{"compound": "RaInIO6", "space_group": "P312", "method": "DFT (r2SCAN)", "average volume per atom [A^3/atom]": 16.8}
{"compound": "TaNb2S6", "space_group": "C2/m", "method": "r2SCAN+rVV10", "bulk modulus K [GPa]": 46}
{"compound": "Ca8N", "space_group": "Fm-3m", "method": "DFT (r2SCAN)", "ΔHf [eV atom⁻¹]": -0.25}
{"compound": "HPbOI", "space_group": "C2/m", "method": "optPBE-vdW", "average volume per atom [A^3/atom]": 22.8, "experiment": "HPbOI (Pnma): volume 21.56 Å³/atom (diffraction)"}
{"compound": "La5As4Bi", "space_group": "R-3m", "system": "(11-20)-oriented surface, 6.5 Å thin film", "method": "DFT (PBEsol)", "γ_surf [J m⁻²]": 1.20}
{"compound": "Sc2IrPdAl4", "space_group": "Amm2", "method": "DFT (r2SCAN)", "free-carrier plasma frequency [eV]": 4.01, "root-mean-square Fermi velocity [×10⁵ m/s]": 4.39, "ρ0λ product [×10⁻¹⁶ Ω m²]": 14.5, "smallest intraband plasma frequency [eV]": 3.36, "highest plasma frequency ωp in any direction [eV]": 4.62, "product of resistivity and electron mean free path along the most favourable axis [×10⁻¹⁶ Ω m²]": 11.8}
{"compound": "Hf4CuGeN2", "space_group": "P-6m2", "method": "hybrid DFT (HSE06)", "calculated band gap [eV]": 0.00}
{"compound": "junction between MgS1−xSex (x = 0.4375) and MgSe1−xTex (x = 0.1875) on a (001) InP substrate", "method": "HSE06 + SOC", "conduction band offset of the second layer with respect to the first layer [eV]": -0.029, "valence band offset of the first layer with respect to the second layer [eV]": -0.916, "calculated bandgap of the first layer [eV]": 3.814, "calculated bandgap of the second layer [eV]": 2.869}
{"compound": "CsRbTl2F4", "space_group": "P2/m", "method": "r2SCAN + SOC", "valence-band spin-splitting energy [meV]": 0.00, "valence-band spin-splitting strength αv [eV Å]": 0.00, "spin splitting ΔCB [meV]": 0.00, "SOC-induced spin-splitting parameter α (conduction band) [eV Å]": 0.00}
{"compound": "NiSeO3·2H2O", "space_group": "P21/c", "method": "r2SCAN+U", "root-mean-square displacement of Ni along one axis at 0 K [Å]": 0.042, "root-mean-square displacement of H along one axis at 0 K [Å]": 0.135, "root-mean-square displacement of Se along one axis at 0 K [Å]": 0.039, "root-mean-square displacement of O along one axis at 0 K [Å]": 0.064}
{"compound": "MgLa2Y", "space_group": "P4mm", "system": "biaxially strained by -0.8% in the (001) plane", "method": "hybrid DFT (HSE06)", "average volume per atom [A^3/atom]": 33.4}
{"compound": "CoIr2", "space_group": "Cmcm", "method": "DFT (r2SCAN)", "density of states at the Fermi energy including spin-orbit interaction [per eV per atom]": 0.82, "E_coh (SOC) [eV atom⁻¹]": 5.78}
{"compound": "Ag2SnTe2Se", "space_group": "Cmc21", "method": "r2SCAN+rVV10", "nonpolar reference energy per atom above the polar state [meV/atom]": 82.1}
{"compound": "La2RhBi4", "space_group": "P-4m2", "method": "r2SCAN+rVV10", "EF-referenced center of mass of the occupied Bi 6s partial DOS [eV]": -10.66, "number of electrons in occupied 6p states per Bi atom": 3.3, "EF-referenced center of mass of the occupied Bi 6p partial DOS [eV]": -2.24}
{"compound": "amorphous Hf35Ti34Sc31 oxide", "method": "r2SCAN with HSE06's shift", "remark": "a learned potential made the glass", "calculated Tauc gap [eV]": 4.307, "refractive index at 633 nm": 2.195}
{"compound": "Cu2O", "space_group": "Pn-3m", "system": "N on O's site next to a vacancy of Cu", "method": "hybrid DFT (HSE06)", "remark": "the host may rearrange around v_Cu(0)", "Eb ((N_O-Vac_Cu)^{×} formed from N_O^{×} + Vac_Cu^{×}, isolated defects minus complex) [eV]": 0.12}